HSEsol predicts that cotunnite-type SrH2 has a lattice constant a of 6.262 Å, a unit-cell edge length b of 3.810 Å and a unit cell dimension c of 7.212 Å. In experiments on it, a = 6.361, b = 3.857, c = 7.303 Å (293 K, diffraction, on the paper's own axes). r2SCAN gives Sc2TiAlO (space group P4/mmm, #123) (remark: metallic, and in good metals electrons carry most of the heat) a Pugh's ratio B/G of 1.58, a longitudinal sound velocity vL of 7.51 km s⁻¹, a transverse wave speed cT of 4.40 km s⁻¹, a mean acoustic wave velocity of 4.87 km s⁻¹, a Debye temperature θD of 577 K and a minimum lattice contribution to the thermal conductivity of 1.4 W/(m K). r2SCAN+rVV10 predicts that CrSCl (space group R3m) has an E_above_hull of 13 meV/atom, an E_coh per atom of 4.00 eV atom⁻¹ and a crystal density of 3.33 g/cm^3. PET-OMat-S (machine-learned potential) predicts that Ag2CdSiSSe3 (space group Cm) (remark: without LO-TO splitting) has a highest-frequency Γ mode without LO–TO splitting of 447 cm^-1. PBE gives monoclinic Nd2Ti2O7 (space group P21, #4) an ε(0) of 41.4. In the lab, it shows a static permittivity of 36.5 ((110) layered perovskite, at microwave frequency). r2SCAN predicts that black ZnP2 has a volume of 19.6 Å³ per atom. When ZnP2 (P41212) is measured, the volume is 19.99 Å³/atom (diffraction). r2SCAN predicts that La2Mg3Zn2 (space group C2/m, #12) has a DOS at EF of 0.57 per eV per atom. r2SCAN predicts that K2ReH9 (space group P-62m, #189) has an E_above_hull of 0.0 meV/atom, an E_coh per atom of 2.85 eV atom⁻¹, a crystal density of 3.16 g/cm^3 and a formation energy per atom including spin-orbit coupling of -0.319 eV atom⁻¹. In experiments on it, the density is 3.07 g/cm³. r2SCAN gives CoPdAs (space group P4/nmm, #129) a Co 3d projected DOS at the Fermi level (states/eV per Co atom) of 0.20, a Pd 4d projected DOS at the Fermi level (states/eV per Pd atom) of 0.17, an As 4s projected DOS at the Fermi level (states/eV per As atom) of 0.037 and an As 4p projected DOS at the Fermi level (states/eV per As atom) of 0.12. r2SCAN predicts that La2Pt2O7 (space group Fd-3m) (at 300 K) has a phononic part of the thermal conductivity of 12 W/(m K), a κL (isotopically pure) of 12 W/(m K), a κph with boundary scattering for 100 nm grains of 5.7 W/(m K), a phonon thermal diffusivity Dph of 5.0 mm²/s, an isochoric heat capacity per unit volume of 2.44 MJ/(m³ K) and a heat-capacity-weighted anharmonic linewidth (% of frequency) of 1.6. r2SCAN predicts that MgAg4Al3 (space group C2/m, #12) has an elastic modulus c11 of 160 GPa, an elastic modulus c12 of 73.6 GPa, an elastic modulus c13 of 52.3 GPa, an elastic modulus c22 of 181 GPa, an elastic modulus c23 of 64.0 GPa and an elastic modulus c33 of 105 GPa. r2SCAN+D3(BJ) gives CaZrSi2O7 (space group C2) a lowest zone-centre optic mode frequency (negative when imaginary) of 86.63 cm^-1, an ε∞ (isotropic average) of 3.174 and an isotropically averaged refractive index n(λ → ∞) of 1.782. Experiment gives CaZrSi2O7 (C2) a refractive index of 1.736 (gittinsite, at 589 nm). optB86b-vdW gives C54 TiSi2 (space group Fddd, #70) an E_form of -0.56 eV atom⁻¹. When it is measured, the formation enthalpy is -170 kJ/mol, or -0.59 eV per atom (by high-temperature calorimetry). PET-MAD-S 1.6 (machine-learned potential) predicts that In5AlP6 (space group C2/m) (remark: without LO-TO splitting) has a highest-frequency Γ mode without LO–TO splitting of 288 cm^-1. r2SCAN gives YbO(OH) (space group Pnma, #62) a net magnetization of 0.25 μB/atom. r2SCANh predicts that Ge15TeO32 (space group C2, #5) has a net magnetization of 0.00 μB/atom. HSE06 + SOC gives valence-band holes in AgCu2TaS4 (space group P-42m, #111) a thermoelectric power at 900 K and a carrier density of 1e+18 cm⁻³ of 724 μV K⁻¹, a thermoelectric power at 900 K and a carrier density of 1e+19 cm⁻³ of 526 μV K⁻¹, a thermoelectric power at 900 K and a carrier density of 1e+20 cm⁻³ of 330 μV K⁻¹ and a thermoelectric power at 900 K and a carrier density of 1e+21 cm⁻³ of 148 μV K⁻¹. r2SCAN with HSE06's shift predicts that melt-quenched amorphous Al2O3–HfO2 (37.9 mol% Al2O3, 62.1 mol% HfO2) (remark: a learned potential made the glass) has a computed Tauc gap of 5.801 eV and a refractive index n at λ = 633 nm of 1.888. r2SCAN + SOC gives Cs2SrCeO4 (space group P2/m, #10) a r2SCAN Eg w/ SOC of 2.29 eV. r2SCAN predicts that CaPd2Sb (space group Pnma) has a spectral reflectance R(λ) at 450 nm of 48 %, a spectral reflectance R(λ) at 550 nm of 51 %, a spectral reflectance R(λ) at 633 nm of 50 % and a spectral reflectance R(λ) at 650 nm of 50 %. r2SCAN gives melilite-type Y2Be2SiO7 (at 600 kelvin) a cutoff frequency for 50% of the phonon heat transport of 74 cm^-1 and a cutoff frequency for 90% of the phonon heat transport of 326 cm^-1. PBEsol+D3(BJ) gives Sr3Zn2P4 (space group C2/m) (remark: doubtful: it includes the strain energy of another functional's geometry) an E_form of -0.89 eV atom⁻¹. r2SCAN+rVV10 gives BiCu2InSe4 (space group I-42m) an average on-site IFC (Bi) of 109 N/m, an average on-site IFC (Cu) of 55 N/m, an average on-site IFC (In) of 131 N/m and an average on-site IFC (Se) of 109 N/m. WC gives TiRuAl2 (space group F-43m, #216) (ε_biax = +1.5% in the (111) plane) a computed minimum direct band gap of 0.432 eV. r2SCAN+rVV10 predicts that Rb3Y3SnS8 (space group R-3m, #166) has a volume of 28.1 Å³ per atom. r2SCAN gives Zn3Cd on amorphous ZrO2 (remark: a learned potential made the glass; this method failed a lab check: effective work function on HfO₂) an effective work function of 3.858 eV. r2SCAN+rVV10 with HSE06 band edges gives a fluorine atom occupying a selenium lattice site (F(Se)) in AgCu2NbSe4 (space group P-42m, #111) (Δμ at the growth limit of lowest defect ΔHf) an energy of formation for net charge +1 with the electron chemical potential at the VBM of 1.49 eV, an energy of formation for net charge 0 with the electron chemical potential at the VBM of 2.77 eV and an energy of formation for net charge -1 with the electron chemical potential at the VBM of 4.67 eV. r2SCAN predicts that Cu3GaGe (space group Pmmn, #59) has a Vzz at the Ga nucleus of -6.97 ×10²¹ V/m², an asymmetry parameter of the electric field gradient at Ga of 1, a size of the Ga NMR quadrupolar coupling CQ of 28.8 MHz, a highest zero-field quadrupole resonance frequency of the Ga nuclei of 16.6 MHz, a Vzz at the Ge nucleus of -9.34 ×10²¹ V/m² and an asymmetry parameter of the electric field gradient at Ge of 0.27. r2SCAN gives D022 NbAl3 (ε_biax = -1% in the (110) plane) a strain perpendicular to the (110) plane of 0.267 %. r2SCAN predicts that VSb2 (space group C2/m, #12) has a Vzz at the V nucleus of -3.13 ×10²¹ V/m², an asymmetry parameter of the electric field gradient at V of 0.40, a size of the V NMR quadrupolar coupling CQ of 3.94 MHz and a highest zero-field quadrupole resonance frequency of the V nuclei of 0.830 MHz. r2SCAN gives Pr2FeAlN4 (space group P21/m, #11) a crystal density of 6.46 g/cm^3 and a formation energy ΔEcp relative to the most competing phases of 109 meV/atom. r2SCAN gives ScRhAs (space group Pnma, #62) a wavelength at the reflectance minimum of 580 nm and a dip reflectance of 44 %.